BaMgS2 (Cmcm) / r2SCAN meta-GGA / unit cell dimension a 4.145 Å / lattice parameter b 14.16 Å / unit-cell edge length c 7.169 Å / crystallographic density D_x 3.563 g/cm³ / mean nearest-neighbour distance 2.622 Å
Sb2Ga2SSe5 (Cm), +1.5% axial strain in the [001] direction / HSE06+D3 / unit cell dimension a 19.96 Å / lattice parameter b 3.713 Å / unit-cell edge length c 6.988 Å / crystallographic density D_x 5.430 g/cm³ / mean nearest-neighbour distance 2.576 Å / minimum first-shell distance around Ga 2.475 Å
BiAs7S12 (Pm), -1.6% (010) biaxial strain / r2SCAN+D3(BJ) / unit cell dimension a 10.83 Å / lattice parameter b 3.606 Å / unit-cell edge length c 11.17 Å / crystallographic density D_x 4.259 g/cm³ / mean nearest-neighbour distance 2.318 Å / minimum first-shell distance around As 2.252 Å
SrAuIn (P-1) / DFT (PBEsol) / unit cell dimension a 4.672 Å / lattice parameter b 5.918 Å / unit-cell edge length c 6.608 Å / crystallographic density D_x 8.512 g/cm³ / mean nearest-neighbour distance 2.939 Å / mean interatomic distance between indium and its 10 nearest neighbouring atoms 3.285 Å
chromous chloride (CrCl2) (Pnnm) / HSE06 hybrid DFT / unit cell dimension a 6.279 Å / lattice parameter b 6.938 Å / unit-cell edge length c 3.458 Å [experiment: a = 5.957, b = 6.621, c = 3.48 Å (diffraction, on the paper's own axes)]
Pb2(VO)3(SeO3)5 (Pnma) / DFT (PBEsol) / unit cell dimension a 16.751 Å / lattice parameter b 10.695 Å / unit-cell edge length c 9.026 Å [experiment: a = 17.013, b = 10.71, c = 9.059 Å (293 K, diffraction, on the paper's own axes)]
NbOClBr2 (C2), -0.8% axial strain in the [100] direction / r2SCAN+D3(BJ) / unit cell dimension a 12.90 Å / lattice parameter b 3.900 Å / unit-cell edge length c 11.24 Å / crystallographic density D_x 4.025 g/cm³ / mean nearest-neighbour distance 2.194 Å / minimum first-shell distance around Nb 1.778 Å
Ti6N (P-31m), +1% (0001) biaxial strain / r2SCAN meta-GGA / unit cell dimension a 5.166 Å / unit-cell edge length c 4.724 Å / crystallographic density D_x 4.580 g/cm³ / mean nearest-neighbour distance 2.079 Å / minimum first-shell distance around Ti 2.079 Å / largest Ti–ligand distance in the first coordination shell 2.079 Å
In2HfSiO7 (Cm), +0.8% axial strain in the [001] direction / HSE06 hybrid DFT / unit cell dimension a 6.573 Å / lattice parameter b 8.810 Å / unit-cell edge length c 5.260 Å / crystallographic density D_x 6.097 g/cm³ / mean nearest-neighbour distance 1.827 Å / minimum first-shell distance around In 2.042 Å
manganese(II) telluride (MnTe) (I-4m2) / HSE06 hybrid DFT / unit cell dimension a 4.528 Å / unit-cell edge length c 6.329 Å / crystallographic density D_x 4.672 g/cm³ / mean nearest-neighbour distance 2.762 Å [experiment: MnTe (hexagonal, P63/mmc): density 6 g/cm³ (298 K)]
Sr3ScRhO6 (R-3c), sodium-for-strontium substitution, 1 out of 12 / r2SCAN meta-GGA / unit cell dimension a 9.673 Å / unit-cell edge length c 11.01 Å / ⟨d⟩ from the doped site to its 8 NNs 2.668 Å / lattice volume change on a per-atom basis -0.378 %
CdIn4Sb4S (R3m) / r2SCAN meta-GGA / unit cell dimension a 4.573 Å / unit-cell edge length c 55.36 Å / crystallographic density D_x 5.420 g/cm³ / mean nearest-neighbour distance 2.743 Å
Cr (Im-3m), Be substituting for Cr, 1 in 32 / r2SCAN meta-GGA / unit cell dimension a 2.823 Å / lattice volume change on a per-atom basis -0.689 %
LiVF6 (C2/m), -2.4% axial strain in the [001] direction / r2SCAN meta-GGA / unit cell dimension a 8.870 Å / lattice parameter b 5.387 Å / unit-cell edge length c 5.036 Å / crystallographic density D_x 2.879 g/cm³ / mean nearest-neighbour distance 1.805 Å / minimum first-shell distance around V 1.778 Å
CBr3F (Pnma), at 1.5 GPa / r2SCAN+D3(BJ) / unit cell dimension a 8.068 Å / lattice parameter b 9.355 Å / unit-cell edge length c 6.148 Å / crystallographic density D_x 3.875 g/cm³ / mean nearest-neighbour distance 1.697 Å / minimum first-shell distance around F 1.339 Å [experiment: CBr3F (Pnma): a = 8.493, b = 9.644, c = 6.227 Å (1.5 K, powder neutron diffraction, on the paper's own axes)]
AlB2P2As (Imm2), +1% (100) biaxial strain / HSE06 hybrid DFT / unit cell dimension a 3.402 Å / lattice parameter b 3.471 Å / unit-cell edge length c 15.38 Å / crystallographic density D_x 3.393 g/cm³ / mean nearest-neighbour distance 2.087 Å / minimum first-shell distance around P 2.024 Å
MgCd2SSe2 (Cmc21) / HSE06 hybrid DFT / unit cell dimension a 12.75 Å / lattice parameter b 7.330 Å / unit-cell edge length c 6.882 Å / crystallographic density D_x 4.536 g/cm³ / mean nearest-neighbour distance 2.530 Å / smallest interatomic separation 2.453 Å
Cu2ZnSnS3Se (P1), O substituting for S (site 2 of 3), 1 in 12 / r2SCAN meta-GGA / unit cell dimension a 5.441 Å / lattice parameter b 5.447 Å / unit-cell edge length c 6.640 Å / ⟨d⟩ from the doped site to its 4 NNs 2.126 Å / lattice volume change on a per-atom basis -2.456 %
Ti3MoAl2 (P4/mmm), at 2 GPa / r2SCAN meta-GGA / unit cell dimension a 3.212 Å / unit-cell edge length c 9.219 Å / crystallographic density D_x 5.125 g/cm³ / mean nearest-neighbour distance 2.727 Å / minimum first-shell distance around Mo 2.688 Å / largest Mo–ligand distance in the first coordination shell 3.212 Å
Ba3ZrTa2O9 (P4/mmm), nitrogen-for-oxygen substitution (site 2 of 4), 1 out of 18 / r2SCAN meta-GGA / unit cell dimension a 4.128 Å / unit-cell edge length c 12.44 Å / ⟨d⟩ from the doped site to its 2 NNs 2.016 Å / lattice volume change on a per-atom basis 0.381 %
In2Ga3AlN6 (R3), oxygen-for-nitrogen substitution (site 4 of 4), 1 out of 12 / r2SCAN meta-GGA / unit cell dimension a 5.736 Å / unit-cell edge length c 16.08 Å / ⟨d⟩ from the doped site to its 4 NNs 2.092 Å / lattice volume change on a per-atom basis 1.413 %
AgPd(IO3)3 (P-1) / PBE0 / unit cell dimension a 7.577 Å / lattice parameter b 8.346 Å / unit-cell edge length c 8.422 Å / angle between the b and c axes 63.82 ° / β 78.13 ° / γ 83.54 °
fergusonite lanthanum niobate (C2/c) / r2SCAN0 / unit cell dimension a 7.330 Å / lattice parameter b 11.490 Å / unit-cell edge length c 5.191 Å / β 130.96 ° [experiment: a = 5.558, b = 11.529, c = 5.201 Å (monoclinic fergusonite, 300 K, I2/a setting, powder XRD, on the paper's own axes)]
ordered AlP0.5Sb0.5 (P3m1), -1.5% axial strain in the [11-20] direction / r2SCAN meta-GGA / unit cell dimension a 4.100 Å / unit-cell edge length c 6.804 Å / crystallographic density D_x 3.499 g/cm³ / mean nearest-neighbour distance 2.448 Å / minimum first-shell distance around P 2.379 Å / largest P–ligand distance in the first coordination shell 2.467 Å